Computed values

Calculations on LaNi₂In (Pmma, No. 51) with r2SCAN yield an elastic constant C11 of 143 GPa, an elastic constant C12 of 62.3 GPa, an elastic constant C13 of 34.0 GPa, an elastic constant C22 of 141 GPa, an elastic constant C23 of 66.8 GPa and an elastic constant C33 of 131 GPa.
Calculations on RuO2 (Pa-3) with HSE06 yield a cell length a of 4.847 Å. In the lab, it shows a = 4.859 Å (time-of-flight neutron powder diffraction).
With DD-r2SCANH+SOC, we obtain for K₂InBiIBr₅ (P1, No. 1) a calculated band gap Eg of 1.41 eV.
Calculations on K₂NaInI₄ (P2/m, No. 10) with r2SCAN+SOC yield a spin-splitting energy ΔE (VB) of 0.00 meV, a coefficient α of the SOC-induced valence-band spin splitting of 0.00 eV Å, a conduction band spin-splitting energy of 0.00 meV and a coefficient α of the linear-in-k spin splitting in the conduction band of 0.00 eV Å.
Calculations on BaPO₃F (P2₁/c, No. 14) with r2SCAN yield a hole mass along an axis tilted 4° from [101] of 7.2 m0, a hole mass along an axis tilted 3° from [10−1] of 22 m0 and a mh* along b of 34 m0.
With r2SCAN+rVV10, we obtain for C₂H₉BKN (P2₁/c, No. 14) a magnitude of the B quadrupole coupling constant of 0.246 MHz, a maximum boron nuclear quadrupole resonance (NQR) frequency of 0.123 MHz, an EFG Vzz (N) of -9.76 ×10²¹ V/m², an asymmetry parameter of the electric field gradient at N of 0.50, a magnitude of the N quadrupole coupling constant of 4.82 MHz and a maximum nitrogen nuclear quadrupole resonance (NQR) frequency of 4.23 MHz.
Calculations on CsSH (I4/m, No. 87) with r2SCAN+rVV10 yield a magnitude of the S quadrupole coupling constant of 29.3 MHz and a maximum sulfur nuclear quadrupole resonance (NQR) frequency of 14.6 MHz.
Calculations on KAgSc₂Br₈ (P2/m, No. 10) with r2SCAN+rVV10 yield a calculated Eg (direct) of 2.29 eV.